Computed values

We ran r²SCAN+rVV10 on CaMg2Cd6 (Immm) and found that its computed band gap is 0.00 eV.
We ran r²SCAN+SOC on Ba2GeS4 (Ama2) and found that its valence split off energy is 0.11 eV, its valence spin splitting is 0.00 meV, its valence spin splitting coefficient α is 0.15 eV Å and its conduction spin splitting is 0.00 meV.
We ran r²SCAN+rVV10 on Cmcm Y3Ge4(001) on I4/m Zr5Te4(100) and found that its work of separation is 1.20 J/m², its shortest distance across is 2.86 Å and its contact potential is 0.947 eV.
We ran HSEsol on CsCuHfSe3 (Cmcm) and found that its computed least direct gap is 1.08 eV, its computed band gap with spin-orbit coupling is 1.02 eV, its density is 6.57 g/cm³ and its energy above competing phases is -24 meV/atom. Experimentally, it has a band gap of 1.2 eV (powder, diffuse reflectance).
We ran r2SCAN meta-GGA on Y3MgN (Cmmm) and found that its formation energy is -0.80 eV per atom.
We ran N12-SX on Na2ZnSnS4 (I-42m) and found that its volume is 24.7 Å³ per atom.
When non-crystalline Si–La–Ta–O (23 at.% Si, 8.6 at.% La, 2.7 at.% Ta and 65.7 at.% O) is calculated with a learned potential, the density is 3.739 g/cm³, the number density is 66.509 atoms/nm³ and the mean coordination of the cations is 4.841.
We ran HSEsol on AsTe (I4/mmm) (remark: without LO-TO splitting) and found that its highest zone-center phonon is 238 cm⁻¹.
We ran r²SCAN+rVV10 on Rb3Ca2UTe6 (C2/m) and found that its electron effective mass is 4.30 electron masses.
We ran r²SCAN+rVV10 on BiInS3 (P2_1/m) and found that its lattice thermal conductivity along a at 300 K by the Boltzmann equation in r2SCAN is 1.33 W/(m K), its lattice thermal conductivity along b at 300 K by the Boltzmann equation in r2SCAN is 2.37 W/(m K), its lattice thermal conductivity along c at 300 K by the Boltzmann equation in r2SCAN is 1.54 W/(m K), its free path beyond which half of the heat is carried at 300 K by the Boltzmann equation in r2SCAN is 24.0 nm, its mean lattice thermal conductivity with one isotope of each element at 300 K by the Boltzmann equation in r2SCAN is 1.74 W/(m K) and its share of the heat-carrying phonons' scattering that is by four-phonon collisions at 300 K by the Boltzmann equation in r2SCAN is 8.9 %.
When ordered In0.8Ga0.2P0.8Sb0.2 (Imm2) (1.5 GPa) is calculated with GFN1-xTB (tight binding), the lowest optical phonon at the zone centre (negative if imaginary) is -29.25 cm⁻¹.
When Fe2VSe3 (P21/m) is calculated with r²SCAN+rVV10, the electron effective mass is 8.50 electron masses.